{"formula": "PtO2", "case": "freestanding sheet", "xc": "GGA-PBE", "theoretical direct band gap [eV]": 2.134}
{"formula": "Rb2TeCl3I3", "sg": "R3m", "case": "on the lattice of Cs2TeCl3I3", "xc": "GGA-PBEsol", "theoretical direct band gap [eV]": 2.031}
{"formula": "rock-salt CaSe", "sg": "Fm-3m", "xc": "GW (G₀W₀@LDA)", "theoretical direct band gap [eV]": 4.435, "experiment": "smallest direct gap 4.9 eV"}
{"formula": "zinc-blende BP", "sg": "F-43m", "case": "under biaxial strain of -3% in the (001) plane", "xc": "GFN1-xTB (tight binding)", "theoretical direct band gap [eV]": 2.965, "experiment": "BP (F-43m): smallest direct gap 4.25 eV (film, photo- and electroreflectance)"}
{"formula": "CdZnSSe", "sg": "P3m1", "xc": "HSEsol", "theoretical direct band gap [eV]": 2.195, "experiment": "Cd0.5Zn0.5S0.5Se0.5 (wurtzite, P63mc): band gap 2.45 eV (film, 300 K, optical transmission)"}
{"formula": "GaAlBN3", "sg": "P3m1", "xc": "GW (G₀W₀@PBE)", "theoretical direct band gap [eV]": 4.760}
{"formula": "Ga3AlN4", "sg": "P-43m", "case": "ε_[111] = -1%, uniaxial", "xc": "HSE06@PBE", "theoretical direct band gap [eV]": 3.650, "experiment": "Ga3AlN4 (alloy, P63mc): band gap 3.95 eV (film, 106 nm, 300 K, spectroscopic ellipsometry)"}
{"formula": "ZrSiC2", "sg": "P3m1", "case": "-4.5% biaxial strain in the (0001) plane, other dimensions held", "xc": "GGA-PBE", "theoretical direct band gap [eV]": 0.249}
{"formula": "GeSnO3", "sg": "Amm2", "xc": "GGA-PBEsol", "theoretical direct band gap [eV]": 2.078}
{"formula": "cubic BaZrO3", "sg": "Pm-3m", "xc": "DFT-LDA", "theoretical direct band gap [eV]": 3.316, "experiment": "smallest direct gap 4.86 eV (cubic perovskite, UV-visible transmittance)"}
{"formula": "In8SeS7", "sg": "P3m1", "case": "P = 0.5 GPa", "xc": "optB86b-vdW", "theoretical direct band gap [eV]": 0.690}
{"formula": "AgTaO3", "sg": "C2/c", "xc": "GGA-PBE", "theoretical direct band gap [eV]": 2.185}
{"formula": "CaZrO3", "sg": "Cm", "case": "under biaxial strain of -2.4% in the (010) plane", "xc": "GGA-PBE", "theoretical direct band gap [eV]": 3.215}
{"formula": "CdCl2-type CdBr2", "sg": "R-3m", "case": "+2.4% (0001) biaxial strain, out-of-plane dimension fixed", "xc": "PBEsol+D3(BJ)", "theoretical direct band gap [eV]": 2.578, "experiment": "unstrained CdBr2 (R-3m): band gap 4.5 eV"}
{"formula": "MgHgS2", "sg": "P-4m2", "case": "ε_[001] = -1%, uniaxial", "xc": "GW (G₀W₀@PBE)", "theoretical direct band gap [eV]": 1.971}
{"formula": "delafossite CuRhO2", "xc": "GGA-PBE", "theoretical direct band gap [eV]": 1.091}
{"formula": "SnCdO2", "sg": "P4mm", "case": "in the unit cell of SnZnO2", "xc": "HSE06@PBE", "theoretical direct band gap [eV]": 1.539}
{"formula": "epsilon-FeSi", "sg": "P213", "case": "at 8 GPa", "xc": "GW (G₀W₀@PBE)", "remark": "doubtful", "theoretical direct band gap [eV]": 0.191, "experiment": "FeSi (cubic FeSi (B20), P213) at ambient pressure: smallest direct gap 0.07 eV (single crystal, 7 K, spectroscopic ellipsometry)"}
{"formula": "Ti4S7Te", "sg": "R3m", "case": "on the lattice of Sn4S7Te", "xc": "GGA-PBE", "theoretical direct band gap [eV]": 0.259}
{"formula": "In2AlSb2As (11-20)", "sg": "P3m1", "case": "6.6-Å-thick slab", "xc": "GGA-PBE", "theoretical direct band gap [eV]": 0.466}
{"formula": "AlAs", "case": "in the unit cell of GaAs", "xc": "HSE06@PBE", "theoretical direct band gap [eV]": 2.733, "experiment": "unstrained AlAs (zincblende, F-43m): smallest direct gap 3.03 eV (300 K, excitonic gap, photoluminescence)"}
{"formula": "rock-salt SrO", "sg": "Fm-3m", "xc": "PBE0@PBE", "theoretical direct band gap [eV]": 5.837, "experiment": "smallest direct gap 5.79 eV (at X, at an unstated temperature, by optical measurements, on a single crystal)"}
{"formula": "PtSeTe", "sg": "P3m1", "case": "freestanding sheet, 1-layer-thick film", "xc": "rev-vdW-DF2", "theoretical direct band gap [eV]": 1.240}
{"formula": "rock-salt RbF", "xc": "GW (G₀W₀@PBE)", "theoretical direct band gap [eV]": 9.114, "experiment": "band gap 10.0 eV (cubic NaCl)"}
{"formula": "CsKPb2Cl6", "sg": "P4/mmm", "case": "on the lattice of CsKSn2Cl6", "xc": "HSE06@PBE", "theoretical direct band gap [eV]": 2.201}
{"formula": "SnNCl", "sg": "P3m1", "case": "ε_[1-100] = -3%, uniaxial", "xc": "DFT-LDA", "theoretical direct band gap [eV]": 0.753}
{"formula": "Sr2SeS", "sg": "P4/mmm", "case": "(110) surface, 6.2 Å film", "xc": "HSE06@PBE", "theoretical direct band gap [eV]": 3.684}
{"formula": "zinc-blende ZnS", "sg": "F-43m", "xc": "GW (G₀W₀@PBEsol)", "theoretical direct band gap [eV]": 3.349, "experiment": "band gap 3.68 eV (cubic, 298 K)"}
{"formula": "Li3Sb", "sg": "Fm-3m", "case": "ε_[111] = -1.5%, uniaxial", "xc": "GGA-PBEsol", "theoretical direct band gap [eV]": 2.435, "experiment": "Li3Sb (Fm-3m): smallest direct gap 3.1 eV (film, optical)"}
{"formula": "NaN3", "sg": "R-3m", "case": "+2% uniaxial strain along [0001]", "xc": "r²SCAN", "theoretical direct band gap [eV]": 4.777}
{"formula": "MgZnO2", "sg": "P4/mmm", "case": "under biaxial strain of +0.8% in the (110) plane", "xc": "r²SCAN", "theoretical direct band gap [eV]": 3.576, "experiment": "MgZnO2 (alloy, P63mc): band gap 4.5 eV (film)"}
{"formula": "GaAl2N3", "sg": "P-3m1", "xc": "GGA-PBEsol", "theoretical direct band gap [eV]": 3.917, "experiment": "GaAl2N3 (alloy, P63mc): band gap 4.87 eV (film, optical transmittance and reflectance)"}